Simulation summary

Crystal & Symmetry & Case & Theory & Remark & Result & experimental value \\
\hline
Cd$_{2}$SeS & Cm, monoclinic & - & PBEsol & - & modulus of rigidity (Hill average) 15.88 GPa; polycrystalline Young's modulus (Hill) 43.55 GPa; highest Gamma-point phonon wavenumber of the calculated cell 275.1 1/cm; E$_{mix}$ (ref. CdSe and CdS, both P63mc) 6.148 meV per atom; ν$_{H}$ 0.371; polycrystalline P-wave velocity 3.839 km/s & - \\
MgCd$_{3}$Zn$_{4}$O$_{8}$ & P3m1, trigonal & -1% biaxial strain in the (0001) plane & revPBE+D3(BJ) & - & theoretical direct band gap 0.564 eV & - \\
Hf$_{3}$S$_{2}$Se$_{2}$Te$_{2}$ & C2/m, monoclinic & - & LDA & - & V/N 25.0 Å^3/atom & - \\
InAl$_{2}$PAs$_{2}$ & I$\bar{4}$m2, tetragonal & +1.5% biaxial strain in the (001) plane & PBEsol & - & frequency of the lowest Γ-point optical mode (negative values denote imaginary frequencies) 62.91 1/cm; κ$_{l}$,avg (300 K) 17.35 W/m·K; κ$_{L}$ perpendicular to c at 300 K 20.73 W/m·K; lattice thermal conductivity (κ$_{xx}$ + κ$_{yy}$ + κ$_{zz}$)/3 at 300 K with one isotope per element 17.37 W/m·K & - \\
InCs$_{2}$AsCl$_{6}$ & Fm$\bar{3}$m, #225 & gap: own, wavelength: 589, thickness: 500 & r2SCAN+rVV10 with independent particles and r2SCAN+rVV10's gap, at long wavelengths & - & zero-frequency IPA refractive index n(0) 3.06; Δn(ω→0) in the IPA 0.000 & - \\
K4Ru3Cl12 & R-3m & - & r2SCAN+rVV10 & - & D$_{calc}$ 3.20 g/cm3; energy relative to competing phases 11 meV per atom; E$_{coh}$ per atom 3.54 eV atom⁻¹ & - \\
AlBPSb & P3m1, trigonal & at 12 GPa & PBEsol & - & electron band mass 0.34 m_0 & - \\
molybdenum(IV) telluride & - & nanosheet, two layers, turned 180°, Te over a hollow & LDA & - & interlayer binding energy E$_{b}$ of the two sheets 0.154 J m-2 & - \\
Rb$_{4}$IF$_{3}$ & Pm$\bar{3}$m, cubic & - & LDA & - & bulk elastic modulus 21 GPa & - \\
InAs & - & (110) film, about 13 Å thick & PBE0@PBE & - & theoretical direct band gap 1.474 eV & - \\
Fe$_{2}$CrO$_{3}$F$_{3}$ & P$\bar{1}$, triclinic & - & r2SCAN+U & - & D$_{calc}$ 4.31 g/cm3; energy relative to competing phases 72 meV per atom & - \\
Nb2PTe2 & P-3m1 & - & r2SCAN+rVV10, from the Fermi surface & - & mean free-carrier plasma frequency ω$_{pl}$ 3.51 eV & - \\
zinc-blende ZnS & - & -1.5% uniaxial strain along [111] & PBE & - & V/N 20.0 Å^3/atom & unstrained ZnS (F-43m): volume 20.51 Å³/atom (diffraction) \\
TiAgAl & I4mm, tetragonal & - & r²SCAN & - & θ$_{D}$ from the mean sound velocity 416.8 K & - \\
MgZn$_{2}$O$_{3}$ & Cm, monoclinic & Cm order with 44% unlike pairs & PBEsol & doubtful: it includes the strain energy of another functional's geometry & total energy minus that of the Cm configuration in which 39% of pairs are unlike -1.609 meV per atom & - \\
PaPt$_{3}$ & P6$_{3}$/mmc, hexagonal & - & r²SCAN & - & G 62 GPa; elastic modulus (E) 169 GPa & - \\
ScTi$_{2}$Be$_{2}$P$_{2}$ & R$\bar{3}$m, rhombohedral & - & a learned potential, which relaxed it where DFT didn't & - & volume from machine-learning force field relaxation without DFT refinement 14.15 Å^3/atom; formation energy of the structure optimised solely with a machine-learnt potential -0.884 eV atom⁻¹; energy above hull after MLIP-only relaxation 99 meV per atom & - \\
BaCoO$_{2}$ & P3$_{1}$21, trigonal & - & r2SCAN+U fit to orders & - & spin-wave bandwidth (total-energy mapping method) 48 meV; Curie–Weiss temperature Θ$_{CW}$ from exchange parameters fitted to magnetic orderings -302 K; spin-wave velocity (total-energy mapping) 16.3 km/s & - \\
NbGa$_{2}$ & P6/mmm, hexagonal & - & PBEsol & - & frequency of the lowest Γ-point optical mode (negative values denote imaginary frequencies) 82.22 1/cm & - \\
europium(II) carbodiimide & R$\bar{3}$m, rhombohedral & - & r2SCAN+rVV10 & - & V/N 16.3 Å^3/atom & - \\
AuBI$_{4}$ & P$\bar{4}$2c, tetragonal & - & HSE06 & - & theoretical band-gap energy 2.86 eV & - \\
YMgSn & I4/mmm, tetragonal & - & r²SCAN & - & D$_{calc}$ 5.02 g/cm3; energy relative to competing phases -66 meV per atom; E$_{coh}$ per atom 3.71 eV atom⁻¹; total DOS at the Fermi energy 0.33 per eV per atom & - \\
LiGaCl4 & I-4 & gap: HSE06, wavelength: 589, thickness: 500 & r2SCAN+rVV10 & - & theoretical E$_{P}$ at the smallest direct gap 5.82 eV & - \\
BaBiO$_{2}$Cl & P4/mmm, tetragonal & - & r2SCAN+rVV10 & - & D$_{calc}$ 6.58 g/cm3; energy relative to competing phases 142 meV per atom; E$_{coh}$ per atom 4.52 eV atom⁻¹ & - \\
SrGa$_{8}$ & I4/mmm, tetragonal & - & PBEsol & - & D$_{calc}$ 6.11 g/cm3; total DOS at the Fermi energy 0.39 per eV per atom & - \\
MgAl$_{4}$B & P6/mmm, hexagonal & - & r²SCAN & - & formation energy from the elements 0.20 eV atom⁻¹ & - \\
LiBa$_{2}$SbTe & P$\bar{6}$m2, hexagonal & - & r2SCAN+rVV10 & - & net magnetization 0.00 μB/atom & - \\
Mn2Fe3Ti3O12 & P1 & - & r2SCAN+U & - & formation energy from the elements -2.47 eV atom⁻¹ & - \\
MnTeO$_{4}$ & P2$_{1}$/c, monoclinic & - & PBE+U & - & V/N 12.4 Å^3/atom & - \\
osmium & P6$_{3}$/mmc, hexagonal & +2.25% shear strain between [0001] and [1-100] & PET-OMAD-S (machine-learned potential) & - & energy relative to the unstrained structure 4.677 meV per atom; shearing stress 4.785 GPa & - \\
(100)-oriented hafnium silicon selenide surface & P4/nmm, tetragonal & 5.4 Å film & PET-OMat-S (machine-learned potential) & - & specific surface energy 1.63 J m-2 & - \\
BaFe2SbO6 & P21/m & - & r²SCAN & - & formation energy from the elements -1.90 eV atom⁻¹ & - \\